Simulation summary

According to r²SCAN, Al$_{2}$PdRh (No. 123) has a nearest-neighbour Rh–Al distance of 2.58 angstrom and a nearest-neighbour Pd–Al distance of 2.65 angstrom.
At the r2SCAN+rVV10 level, Ge$_{4}$Se$_{9}$ (No. 29) shows a ⟨V$_{Bader}$⟩(Ge) of 15.2 Å^3 and a ⟨V$_{Bader}$⟩(Se) of 35.1 Å^3.
At the HSE level, AgNa$_{3}$O$_{2}$ (No. 72) shows a calculated E$_{g}$^dir of 2.50 eV.
According to GGA-PBEsol, Co$_{5}$AlTa$_{2}$ (No. 21) has a net magnetization of 0.21 μB/atom.
At the GGA-PBEsol level, Fe$_{7}$CoB$_{4}$ (No. 38) shows a DOS within ~0.4 eV of E$_{F}$ of 0.871 states/eV per atom, a spin polarisation near the Fermi level of -9.75 % and a maximum site-projected spin moment of 1.839 μ_B.
At the r²SCAN level, interstitial H at the NiSi(101)/Si(111) interface (1.95×10¹⁴ per cm²) (remark: an idealized interface; this method failed its lab check) shows an n-type SBH of 0.63 eV and a Φ$_{Bp}$ of 0.15 eV.
According to r²SCAN, InTi (No. 123) has a plasma frequency of 2.55 eV, a square root of the mean-square Fermi velocity of 3.62 ×10⁵ m/s, an interconnect figure of merit ρλ of 31.4 ×10⁻¹⁶ Ω m², a minimum unscreened plasma frequency of 2.54 eV, a Drude plasma energy (maximum over directions) of 2.57 eV and a best-axis ρλ of 29.0 ×10⁻¹⁶ Ω m².
According to HSE, Al$_{5}$CoLa (No. 123) (at 6 GPa) has a min. optical phonon freq. at Γ (imag. as negative) of 153.1 cm-1.
According to r2SCAN+rVV10 with HSE06 band edges, Ni(111) on HfO2(001) (baddeleyite structure) has an n-type Schottky barrier of 1.89 eV. As measured, Ni on HfO2 has a Schottky barrier for electrons of 3.4 eV (ALD film on (100) Si, internal photoemission).
According to r2SCAN+rVV10, Np$_{2}$UK$_{2}$Te$_{6}$ (No. 12) has a net magnetization of 0.27 T and a Fermi-level spin polarization of 100 %.
According to r2SCAN+rVV10 with HSE06 band edges, LaOCl on ZrSe2 (remark: this method failed a lab check: barrier for holes) has a valence band offset ΔE$_{v}$ (positive if lower in the top layer) of 2.05 eV.
At the r²SCAN level, pseudo-scheelite cesium perrhenate shows an elastic shear modulus of 7.5 GPa, an E of 19.4 GPa, a Poisson's ratio of 0.30, a density of 5.15 g/cc, a bulk modulus of elasticity of 15.8 GPa and a Ranganathan–Ostoja-Starzewski anisotropy index of 0.56. Experimentally, CsReO4 (Pnma) has a density of 4.99 g/cm³ (orthorhombic H0_4).
According to PBE+D3, orpiment (As2S3) (P21/c) has a volume of 22.0 A^3/atom. In the lab, As2S3 (P21/c) shows a volume of 23.38 Å³/atom (diffraction).
At the r2SCAN shifted to the HSE06 gap level, NiAs-type manganese(II) selenide (No. 194) shows a calculated onset energy in excess of the band gap E$_{g}$ of 0.58 eV, a photon energy at which the direct absorption coefficient reaches 10 μm⁻¹ of 2.82 eV, a coefficient of direct absorption for 589 nm light of 0.00 per μm and an ideal PCE at 0.5 μm absorber thickness (direct transitions only) of 6.7 %.
According to r2SCAN+U, calcium ferrite (CaFe$_{2}$O$_{4}$) (No. 63) has an electric field gradient V$_{zz}$ at Ca of 2.48 ×10²¹ V/m², a Ca quadrupolar asymmetry parameter η$_{Q}$ of 0.07, a magnitude of C$_{Q}$(Ca) of 2.45 MHz, a maximum calcium nuclear quadrupole resonance (NQR) frequency of 0.524 MHz, an electric field gradient V$_{zz}$ at Fe of -6.36 ×10²¹ V/m² and a Fe quadrupolar asymmetry parameter η$_{Q}$ of 0.43.
According to HSE, La$_{3}$NTeSe (No. 11) has a calculated E$_{g}$ of 0.00 eV.